Crystal & Space group & Method & Remark & Formation energy from the elements [eV/atom] & measured \\
\hline
Ga$_2$TlKI$_4$ & P2/m & r²SCAN+rVV10 & - & -0.7 & - \\
W$_5$Sb$_4$ & I4/m & DFT (r2SCAN) & - & 0.3 & - \\
In$_5$Cu$_2$Sc$_4$ & P2/m & DFT (r2SCAN) & - & -0.4 & - \\
chalcopyrite FeCuS$_2$ & - & BEEF-vdW & - & -0.4 & formation enthalpy = -193.6 kJ/mol (298.15 K) \\
CuPd2F6 & C2/c & r²SCAN+U+rVV10 & - & -1.4 & - \\
CaC$_2$ & I4/mmm & r²SCAN+rVV10 & - & -0.1 & formation enthalpy = -59.1 kJ/mol, or -0.204 eV/atom (298 K) \\
Zr$_4$Li$_4$O$_3$ & R-3m & DFT (r2SCAN) & - & -1.6 & - \\
BiBaS$_2$F & P4/nmm & vdW-DF3-opt1 & doubtful: it includes the strain energy of another functional's geometry & -1.9 & - \\